- Al2MgTe4 (No. 82): DFT-r2SCAN no 2.507, refractive index nc (E ∥ c) 2.547
- InMnIBr4 (No. 12): r2SCAN+U+rVV10 magnitude of ms(Mn) with SOC 4.46 μB
- CrMgRbCl6 (No. 149): DFT-HSE06 calculated band gap 4.17 eV
- orthorhombic SrSnO3 (001) covered by perovskite NdScO3 (001): r2SCAN+rVV10 with HSE06 band edges (remark: 4f levels left out) VBO (NdScO3 relative to SrSnO3) 0.50 eV, CBO (NdScO3 relative to SrSnO3) 3.04 eV
- Cu3Ta7O19 (P63/m): r2SCAN+rVV10 maximum acousto-optical figure of merit n⁶p²/(ρv³) for longitudinal sound waves 4.48 10⁻¹⁵ s³/kg, maximum Brillouin figure of merit n⁷p²/(ρv) 350 10⁻⁹ m² s/kg, pressure coefficient of the mean refractive index -1.24 10⁻³ per GPa, largest stress-optical coefficient 73.27 per TPa
- orthorhombic antiperovskite Ca3GeO (No. 62), Ca 2p core level, reference: calcium, in space group 225: DFT-r2SCAN VBM-referenced binding energy (BE) 345.90 eV, core-level shift -0.30 eV, core-level shift in the initial-state approximation -1.14 eV, core-hole screening contribution to the binding energy shift 0.84 eV
- Ca2BaP2 (No. 164), 300 K: r2SCAN+rVV10 a-axis lattice thermal conductivity 4.6 W/(m·K), κL,b 4.6 W/(m·K), lattice thermal conductivity κl in the c direction 3.5 W/(m·K)
- indium gallium zinc oxide (No. 10), N dopant on an O site complexed with the Ga vacancy, compositionally ordered alloy: DFT-HSE06 (remark: the host may rearrange around N_O–v_Ga(0)) (-3/0) transition level above the valence band 2.84 eV, (-3/0) transition level below the conduction band 0.15 eV
- M'-yttrium orthotantalate (No. 13), Th dopant on a Ta site: r2SCAN, against HSE06's band edges donor level below the CBM 4.84 eV, EA − EV 1.40 eV, trap depth of the deepest defect level, relative to the nearest band edge 1.40 eV, photon energy ħω_max at the maximum of the defect emission band 3.64 eV, classical carrier capture barrier ΔEb 5.21 eV
- Hf3ZrN4 (P63/mmc): DFT-r2SCAN magnetic moment 0.00 μ_B/atom
- Zn2Zr3Sc2 (No. 160), neutral Zn vacancy (next to 4 Sc, 3 Zn and 4 Zr), 28 atoms per supercell, pure elements as reference: PET-OMAD-S (machine-learned potential) E_f 1.52 eV
- Ga4CaSrO8 (No. 44): DFT-r2SCAN (remark: signs depend on the cell's orientation) lattice contribution to the linear electro-optic coefficient r51 -1.21 pm/V, lattice contribution to the linear electro-optic coefficient r13 -1.04 pm/V, lattice contribution to the linear electro-optic coefficient r42 -0.88 pm/V, lattice contribution to the linear electro-optic coefficient r23 -0.54 pm/V, lattice contribution to the linear electro-optic coefficient r33 0.22 pm/V
- calcium thiocyanate (No. 15), Eu dopant on a Ca site: r2SCAN with HSE06 band edges PL FWHM (300 K, electron capture, initial charge +1) 0.40 eV
- barium iron arsenide (No. 139): DFT-r2SCAN (remark: In frozen waves, with the same functional and other k-points, the mode nearest to the one at 110 cm⁻¹ lies at 94, so that frequency is doubtful) pressure derivative of the highest mode frequency 4.5 cm-1/GPa, Grüneisen parameter γi of the highest-wavenumber mode 1.06, smallest Gruneisen parameter of phonon modes at 50 cm-1 and above 0.96, bulk modulus B 59 GPa [experiment: bulk modulus 65.7 GPa (tetragonal ThCr2Si2-type, 300 K, high-pressure synchrotron powder XRD)]
- La6RhSn2 (P-62m): r2SCAN+D3(BJ)-ATM+SOC DOS within ~0.2 eV of EF 1.293 states/eV per atom
- Al2MgTe2Se2 (No. 5), free holes: r2SCAN+SOC thermoelectric power (TEP) at 300 K with doping of 1e+18 per cubic centimetre 568 μV K⁻¹, thermoelectric power (TEP) at 300 K with doping of 1e+19 per cubic centimetre 376 μV K⁻¹, thermoelectric power (TEP) at 300 K with doping of 1e+20 per cubic centimetre 217 μV K⁻¹, thermoelectric power (TEP) at 300 K with doping of 1e+21 per cubic centimetre 78 μV K⁻¹
- SnOF2 (No. 4): DFT-r2SCAN shortest Sn–F bond length 1.92 Å, shortest Sn–O bond length 1.94 Å
- In2FeMnO6 (No. 62): r2SCAN+U+rVV10 magnetic moment 0.00 μ_B/atom
- ordered GeSe0.25Te0.75 (No. 6): DFT-r2SCAN directionally averaged hole effective mass (harmonic mean) 0.132 m0
- V7Ni (Im-3m), Cu substituting for Ni, 1 in 4: vdW-DF (remark: doubtful: it includes the strain energy of another functional's geometry) substitutional energy 0.78 eV
- perovskite barium metastannate, CB electrons: r2SCAN+SOC thermoelectric power (TEP) at 600 K with doping of 1e+18 per cubic centimetre -375 μV K⁻¹, thermoelectric power (TEP) at 600 K with doping of 1e+19 per cubic centimetre -188 μV K⁻¹, thermoelectric power (TEP) at 600 K with doping of 1e+20 per cubic centimetre -59 μV K⁻¹
- Mg4PdAg2Sn (C2/m): DFT-r2SCAN DOS within ~0.4 eV of EF 0.270 states/eV per atom
- ErCu3O8Se2Cl (No. 59): DFT-r2SCAN μ_net without 4f moments 3 μB per formula unit, magnetisation excluding the 4f contribution 0.17 T
- a-Ni48B29P23: DFT-r2SCAN (remark: a learned potential made the glass) volumetric mass density 6.063 g/cm^3, energy of formation from the elements -0.153 eV per atom